Calculated properties

Compound, Symmetry, System, observed, Functional, Result
rhombohedral scandium nitride (ScN), No. 160, -, ScN (Fm-3m): volume = 10.94 Å³/atom (diffraction), DFT (PBEsol), volume 14.1 Å³ per atom
orthorhombic Cl₄Fe₂O, No. 36, -, -, r2SCAN+U+rVV10, magnetic moment 0.00 μB per atom
Fe4Pt6CoNi, P4/mmm, 2 + 2 superlattice, -, DFT (PBEsol), volume 13.2 Å³ per atom
tetragonal Bi₄Sc₅, No. 87, -, -, r2SCAN+rVV10, formation energy -0.69 eV per atom